DFT results

At the r2SCAN level, ScAg2In4 in P4/mmm shows an enthalpy of formation of -0.24 eV/atom.

According to r2SCAN, TiTa₂C₂ in C2/c has an enthalpy of formation of -0.73 eV/atom.

According to r2SCAN, ordered GaAs₀.₈Sb₀.₂ in R3̄m has an enthalpy of formation of -0.03 eV/atom.

According to r2SCAN+rVV10, Ta2PtS7 in C2/m has an enthalpy of formation of -0.86 eV/atom.

At the HSE06 level, LaAlN₂ in Pbca shows an enthalpy of formation of -1.27 eV/atom.

At the HSE06 level, Hf2C in P-31m shows an enthalpy of formation of -0.62 eV/atom.

According to r2SCAN, Mg4RhCu in I422 has an enthalpy of formation of -0.28 eV/atom.

At the r2SCAN+rVV10 level, titanium(IV) selenide in R3̄c shows an enthalpy of formation of -1.29 eV/atom.

At the LDA level, KLiPdO₂ in C2/m (remark: doubtful: it includes the strain energy of another functional's geometry) shows an enthalpy of formation of -1.28 eV/atom.

According to r2SCAN, Bi₂MgInO₆ in R3 has an enthalpy of formation of -1.63 eV/atom.

According to HSE06, Ra₂Ta₂O₇ in Cmcm has an enthalpy of formation of -3.01 eV/atom.

According to HSEsol, α-potassium acid fluoride in I4/mcm has an enthalpy of formation of -2.40 eV/atom. Measurements on it find a formation enthalpy of -927.8 kJ/mol (298.15 K, evaluated thermochemical table).

According to r2SCAN+rVV10, Li₃Ba₂US₆ in C2/m has an enthalpy of formation of -1.84 eV/atom.

According to vdW-DF3-opt2, chalcopyrite zinc germanium diarsenide has an enthalpy of formation of -0.13 eV/atom. When it is measured, the formation enthalpy is -73.2 kJ/mol.

According to PBEsol, Cr₂Ru₅Rh₅ in Pmmm (1 + 1 superlattice) has an enthalpy of formation of 0.04 eV/atom.

According to LDA, CsKCAs₂ in C2/m (4 + 4 superlattice) (remark: doubtful: it includes the strain energy of another functional's geometry) has an enthalpy of formation of 0.11 eV/atom.